Computed values

Within PBEsol+D3(BJ), ordered Ga0.5Al0.5As [P3m1] (at a pressure of 8 GPa) is found to have a computed smallest direct gap of 1.230 eV.
Within DFT (r2SCAN), Rb2Ba2Bi3 [I213] is found to have a formation energy of -0.67 eV per atom.
Within PET-OMat-S (machine-learned potential), MnCoNi2 [Pmmm] (+1% biaxial strain in the (010) plane) is found to have an energy relative to the unstrained cell of 1.107 meV/atom and a mean in-plane stress, positive in tension of 1.495 GPa.
Within mBJ, SnGe2ZnO4 [Pmm2] (remark: doubtful) is found to have a mean electron effective mass of 0.68 electron masses.
intermetallic OsAl2 [I4/mmm] was studied in DFT (r2SCAN), where its computed least direct gap equals 1.46 eV.
PbPtS2 (lead platinum sulfide) [P4bm] (NM calculation) was studied in DFT (r2SCAN), where its volume equals 22.2 Å³ per atom.
Experiment gives YS (Fm-3m) a volume of 20.65 Å³/atom (diffraction). Within DFT-PBEsol, rock-salt yttrium monosulfide [Fm-3m] is found to have a volume of 20.3 Å³ per atom.
Zn2Cd2SeTe3 [C2] was studied in DFT-PBEsol (remark: doubtful), where its static dielectric constant equals 12.0.
Within DFT-PBEsol, HgCdTe2 [P-4m2] is found to have a shear modulus (Hill average) of 13.83 GPa, a Young's modulus (Hill average) of 37.35 GPa, an elastic constant C11 of 64.36 GPa, an elastic constant C12 of 24.82 GPa, an elastic constant C13 of 36.10 GPa and an elastic constant C33 of 51.88 GPa.
In the lab, BiCoO3 (tetragonal perovskite, P4mm) shows a band gap of 1.7 eV (powder, soft X-ray emission and absorption). Within DFT (r2SCAN), bismuth cobaltite [I4/m] is found to have a computed band gap of 1.10 eV.
Experiment gives bulk FeP2 (Pnnm) a band gap of 0.37 eV. Within HSEsol, a (0 1 0) slab of zuktamrurite (iron diphosphide) (16.9 Å thin film) (remark: doubtful) is found to have a computed band gap of 1.00 eV.
Within DFT (r2SCAN), NaCu2VS4 (sodium copper vanadium sulfide) [P-42m] is found to have a net magnetic moment of 0.00 μB per atom.
Within DFT-PBE, cesium tetrafluoroaluminate [I4_1/a] is found to have a net magnetic moment of 0.00 μB per atom.
A C-for-N substitution (site 6 of 8) in ordered Ge0.5Si2.5N4 [Pm] (sublattice concentration 1/24) was studied in DFT-PBEsol, where its net spin moment of the cell equals 1 μB and its largest spin moment on one atom equals 0.363 μB.
Mg2Tl [Pnma] was studied in DFT (r2SCAN), where its net magnetic moment equals 0.00 μB per atom.
Within DFT (r2SCAN), intermetallic Ca2PdBe3 [P6_3/mmc] is found to have a density of 3.51 g/cm³, an energy above competing phases of 226 meV/atom, a cohesive energy of 3.38 eV/atom and a states at Fermi level of 0.45 per eV per atom.
Within DFT (r2SCAN), Mo2Au6AlC (molybdenum gold aluminum carbide) [Pmm2] is found to have a computed band gap of 0.00 eV.
Within PET-MAD-S 1.6 (machine-learned potential), YScInAlN4 [Pm] is found to have a bulk modulus of 193 GPa.
A sheet of Zn2PBr (two layers, turned 180°, Br over P) was studied in PET-OMat-S+D3(BJ) (machine-learned potential), where its binding energy of the two layers equals 0.207 J/m².
Within DFT (r2SCAN), CsCdNbS4 [I-4] is found to have a density of 3.49 g/cm³.
Within DFT-PBEsol, Cu2InScO4 (copper indium scandium oxide) [R-3m] is found to have a volume of 13.1 Å³ per atom.
NbSiCl8 [C2/m] was studied in DFT (r2SCAN), where its electronic permittivity by r2SCAN equals 3.25.
intermetallic TaCd3 [P4/mmm] (ε_biaxial = +0.5%, strain plane (001)) was studied in DFT-PBEsol, where its lattice constant a equals 4.237 Å and its lattice constant c equals 4.195 Å.
As measured, Zr2Cu (I4/mmm) has a volume of 19.33 Å³/atom (diffraction). Within DFT (r2SCAN), tetragonal Zr2Cu is found to have a volume of 19.3 Å³ per atom.